r²SCAN predicts that Y4RhSeS2 in P2/m has an interband ε$_2$ averaged over 800–2500 nm of 17.
r2SCAN+rVV10 gives CsLiThSe3 in Cmcm an electron band mass of 0.91 m_e.
r²SCAN predicts that Ca$_2$Sc$_2$Pb$_2$O in I4/mmm has a ΔE$_f$ of -1.48 eV atom⁻¹.
vdW-DF-cx gives Zn$_3$CdAl$_2$P$_2$N$_8$ in P1 a calculated minimum vertical band gap of 2.304 eV.
r2SCAN+rVV10 predicts that BaSb$_2$Se$_4$ in Cmcm has an electron band mass of 0.24 m_e.
r²SCAN gives the (01-11) face of lanthanum oxyselenide (La$_2$O$_2$Se) in P-3m1 a surface ionization potential of 4.67 eV.
r²SCAN predicts that Ti$_2$Rh$_5$GaB$_2$ in P4/mbm has a magnitude of C$_Q$(Ga) of 15.3 MHz, a highest nuclear quadrupole resonance frequency of gallium of 7.66 MHz, a V$_{zz}$(B) of -0.39 ×10²¹ V/m², a B quadrupolar asymmetry parameter η$_Q$ of 0.54, a magnitude of C$_Q$(B) of 0.379 MHz and a highest nuclear quadrupole resonance frequency of boron of 0.199 MHz.
PBEsol+DMFT predicts that V$_5$MnCo$_4$ in P4/mmm has a highest long-lived on-site d-electron moment in the paramagnetic (PM) phase of 0.831 μ_B, a maximum short-time (τ = 0) d-shell moment of 1.990 μ_B and a quasiparticle mass enhancement factor m*/m$_b$ of 2.109.
r2SCAN+rVV10 predicts that silicon(II) sulfide (SiS) in Cmc2$_1$ has a cell volume per atom of 22.1 Å³ per atom.
r²SCAN predicts that ordered Mg$_{0.5}$Cd$_{0.5}$S in P-4m2 (T = 300 K) has a κ$_{ph}$ of 9.1 W m⁻¹ K⁻¹, a lattice thermal conductivity κ$_{pure}$ of isotopically pure material of 9.4 W m⁻¹ K⁻¹, a lattice thermal conductivity at a crystallite size of 100 nm of 4.5 W m⁻¹ K⁻¹, a lattice thermal diffusivity of 5.8 mm²/s, a volumetric heat capacity at constant volume of 1.56 MJ/(m³ K) and a heat-capacity-weighted anharmonic linewidth-to-frequency ratio in percent of 1.0.
r2SCAN+rVV10 gives UY2Rb2S6 in #12 an electron band mass of 29.00 m_e.
r2SCAN+SOC gives Ta$_2$PdS$_6$ in C2/m (remark: The undoped crystal's own electrons and holes change the coefficient by 10 μV/K or more up to 10²⁰ per cm³ at 300 K, up to 10²⁰ at 600 K and up to 10²⁰ at 900 K, and the second set's often at heavier doping and lower temperature too. Those values, of which some even have their sign reversed, hang on the overlap, and on giving electrons and holes the same relaxation time. r2SCAN can close a real gap. HSE06 gives these bands a gap of 0.32 eV) an undoped Seebeck coefficient along the best-conducting direction at 300 K of -22 μV K⁻¹, an undoped Seebeck coefficient along the best-conducting direction at 600 K of -9 μV K⁻¹ and an undoped Seebeck coefficient along the best-conducting direction at 900 K of -7 μV K⁻¹.
r²SCAN gives TaNiPtCu in I-4m2 a Ta quadrupolar asymmetry parameter η$_Q$ of 0.00, a V$_{zz}$(Ni) of -3.69 ×10²¹ V/m² and a Ni quadrupolar asymmetry parameter η$_Q$ of 0.00.
r²SCAN predicts that Ti2TaNb in Cmcm has a Bader partial charge averaged over Ti sites of 0.70 e, a Bader partial charge averaged over Ta sites of -0.83 e and a Bader partial charge averaged over Nb sites of -0.58 e.
r²SCAN gives amorphous Si$_{0.7}$Zr$_{0.18}$B$_{0.12}$O$_x$N$_y$ (N/(N+O) = 0.68) (remark: a learned potential made the glass) a static relative permittivity of 9.651.
r2SCAN with HSE06 band edges gives $\mathrm{S_{As}}$ in AuGeAs in C2 (Δμ at the growth limit of lowest defect ΔH$_f$) a midgap formation energy of 0.51 eV.
r²SCAN predicts that MgCu5Zn4 in P4/mmm has a hyperbolic bandwidth of 0.00 eV and an interband ε$_2$ averaged over 800–2500 nm of 11.
r²SCAN predicts that BaMgPdGa in R3m has an absorption cross section per unit volume of a small sphere in water from 400 to 700 nm of 34 μm²/μm³ and an absorption cross section per unit volume of a small sphere in water from 700 to 1350 nm of 6.3 μm²/μm³.
r2SCAN+rVV10 predicts that MnSeS in R3m has a per cent change in a-axis length for a unit-cell volume change of 1 per cent of 0.14 and a percent expansion of the c axis for 1% volume expansion of 0.71.
r²SCAN predicts that the $\mathrm{Se_{S}}$-$\mathrm{V_{S}}$ associate in molybdenite (moly disulfide) in P6$_3$/mmc has an E(d = 4.44 Å) − E(nearest pair) for q = 0 (lowest found) of 0.00 eV and an E(d = 4.77 Å) − E(nearest pair) for q = 0 (lowest found) of 0.01 eV.
HSE predicts that C$_5$H$_9$NO$_6$S in P-1 has a calculated min. direct gap of 4.59 eV and a calculated band-gap energy (incl. SOC) of 4.45 eV.
r2SCAN+U predicts that MgFeGe$_2$O$_6$ in C2/c (T = 300 K) has a cubic anharmonic force as a percentage of the harmonic force at classical thermal displacements of 15, a % of heat-carrying phonon scattering from 4ph processes of 4 and a percentage contribution of tunneling to thermal conductivity of 4.
r2SCAN+U shifted to the HSE06 gap gives Li$_4$FeW$_2$SbO$_{12}$ in P1 a long-wavelength limit of the optical refractive index n$_∞$ of 2.20, an ε$_{inf}$ of 4.83, an index of refraction at 589 nm of 2.29, a long-wavelength birefringence of 0.041, a birefringence at 589 nm of 0.051 and a constringence of 17.
GGA-PBEsol gives samarium sesquioxide (Sm$_2$O$_3$) in C2/m an a of 14.116 angstrom, a b lattice parameter of 3.597 angstrom, a c of 8.801 angstrom and a β angle of 99.86 degrees. In experiments on Sm2O3 (C2/m), a = 14.16, b = 3.621, c = 8.84 Å (powder X-ray diffraction, on the paper's own axes).
r²SCAN gives LaNiGa in Pnma a magnitude of C$_Q$(Ni) of 6.68 MHz, a highest nuclear quadrupole resonance frequency of nickel of 3.36 MHz, a V$_{zz}$(Ga) of -4.20 ×10²¹ V/m², a Ga quadrupolar asymmetry parameter η$_Q$ of 0.05, a magnitude of C$_Q$(Ga) of 17.4 MHz and a highest nuclear quadrupole resonance frequency of gallium of 8.69 MHz.
r²SCAN gives PdAuF$_6$ in P-1 a convex hull distance ΔE$_{hull}$ of 53 meV per atom, a cohesive energy of the solid of 2.86 eV atom⁻¹, a mass density of 6.35 g/cm³ and a formation enthalpy with spin-orbit coupling of -1.272 eV atom⁻¹.
r²SCAN gives vanadium incorporated on the silicon site in amorphous Si–N (42.9 at.% Si and 57.1 at.% N) (mean value for the sites sampled) (remark: the same calculation in HSE06 failed its lab check in oxides; a learned potential made the glass) an ε(0/1+) − E$_v$ of 0.56 eV, an ε(1-/0) − E$_v$ of 1.74 eV and an ε(2-/1-) − E$_v$ of 2.65 eV.
r2SCAN with HSE06 band edges gives $\mathrm{Pt_{La}}$ in BaLa$_2$PtO$_5$ in P4/mbm an ε(1-/0) − E$_v$ of 0.98 eV, an E$_c$ − ε(1-/0) of 2.69 eV, an ε(2-/1-) − E$_v$ of 1.78 eV, an E$_c$ − ε(2-/1-) of 1.89 eV, an ε(3-/2-) − E$_v$ of 2.07 eV and an E$_c$ − ε(3-/2-) of 1.60 eV.
r²SCAN predicts that EuPd$_3$B in Pm-3m has a fractional change in magnetic moment per fractional change in volume of 0.01 and an incompressibility K of 130 GPa.
r²SCAN predicts that ordered CuSe$_{0.5}$S$_{0.5}$ in P-4m2 has an elastic stiffness C11 of 110 GPa, an elastic stiffness C12 of 64.4 GPa, an elastic stiffness C13 of 79.5 GPa, an elastic stiffness C33 of 97.3 GPa, an elastic stiffness C44 of 23.8 GPa and an elastic stiffness C66 of 7.7 GPa.
r²SCAN gives the Sc$_4$Ir$_7$Si$_6$(110) surface in Im-3m (Sc$_2$IrSi$_2$ termination above 2 Ir and, on the other side, 2 Ir termination above 2 Si) a mean surface excess energy per unit area of 2.19 J/m² and a mean tensile surface stress averaged over in-plane directions of 0.7 N/m.
r²SCAN predicts that CsNaPbF$_6$ in P312 has a cell volume per atom of 21.4 Å³ per atom.